HSE gives Lu2OSeF2 (space group R-3m) (+2% biaxial strain in the (11-20) plane) a computed direct gap E_g,dir of 3.545 eV.
r²SCAN+U predicts that Cu2CoO3 (space group Pmmn) has an E_hull of 43 meV atom⁻¹ and a crystal density of 6.39 g/cm^3.
r²SCAN+rVV10 with HSE06 band edges predicts that a film of CaSe(100) [Fm-3m] on Ba2ZnN2(001) [I4/mmm] has a barrier height for holes going from CaSe to Ba2ZnN2 of -0.174 eV and a barrier height for electrons going from Ba2ZnN2 to CaSe of 1.49 eV.
LDA predicts that barium aluminum niobate (space group Fm-3m) (remark: doubtful: it includes the strain energy of another functional's geometry) has a formation energy from the elements of -3.42 eV atom⁻¹.
r²SCAN predicts that ZnP2 (space group Pna21) has a slope of E_g versus pressure of -15.7 meV/GPa, a computed volumetric deformation potential of the energy gap of 1.21 eV, a computed hydrostatic deformation potential of the lowest direct gap (dE/d ln V) of -0.02 eV and a B of 77.2 GPa. Experiment gives ZnP2 (P43212) a bulk modulus of 62.91 GPa (listed as experimental).
r²SCAN+U shifted to the HSE06 gap gives CoFeO(PO4) (space group Pnma) a refractive index n_a at 589 nm of 2.12, a RI at 589 nm (along b) of 1.91 and a refractive index n_c at 589 nm of 1.96.
WC gives SrGe3Te4 (space group Pm) a median photon energy of the optical transitions of 2.073 eV.
HSE predicts that strontium aluminum fluoride (space group P2_1/c) has a computed E_g of 9.82 eV.
r²SCAN+rVV10 gives CsYZnSe3 (space group Cmcm) a one-dimensional r.m.s. amplitude of vibration of cesium atoms at 0 K of 0.049 Å, a one-dimensional r.m.s. amplitude of vibration of yttrium atoms at 0 K of 0.042 Å, a one-dimensional r.m.s. amplitude of vibration of zinc atoms at 0 K of 0.049 Å and a one-dimensional r.m.s. amplitude of vibration of selenium atoms at 0 K of 0.044 Å.
r²SCAN gives LiTlBi2O6 (space group R3) an E_hull of 62 meV atom⁻¹, a cohesive energy of the solid of 3.66 eV atom⁻¹, a crystal density of 8.66 g/cm^3 and an energy of formation including the spin-orbit interaction of -1.026 eV atom⁻¹.
r²SCAN+U predicts that Ni2ZrSnO6 (space group R3) has an electron DOS effective mass of 0.45 m0, an effective density of states in the conduction band at 300 K of 7.5e+18 cm⁻³, a spacing of the two lowest conduction bands in the spin channel of the CBM of 0.44 eV, an energy of the opposite-spin conduction band minimum above the CBM of 0.02 eV, a m_h* of 4.7 m0 and a density-of-states mass m_d* for holes of 11 m0.
r²SCAN gives Pt3Cu4Au2 (space group C2/m) an ε_2 at 3 eV excluding the intraband (Drude) term of 10 and an ε_2 at 5 eV excluding the intraband (Drude) term of 5.5.
r²SCAN predicts that GeNb2O6 (space group R3) has a computed band gap of the nonpolar reference structure of 2.17 eV.
MACE-MPA-0 (machine-learned potential) predicts that Cs3NbO8 (space group I-42m) (remark: without LO-TO splitting) has a top zone-centre optical mode of 818 cm⁻¹. Experiment gives it a highest zone-centre phonon of 835 cm⁻¹ (powder, room-temperature Raman).
r²SCAN+U+rVV10 gives BiCoGaO6 (space group P42nm) a net spin moment of 0.00 Bohr magnetons per atom.
r²SCAN+U gives LaCeBr5 (space group P2_1/m) a mean La Bader volume of 23.3 Å^3, a mean Ce Bader volume of 23.3 Å^3 and a mean Br Bader volume of 35.7 Å^3.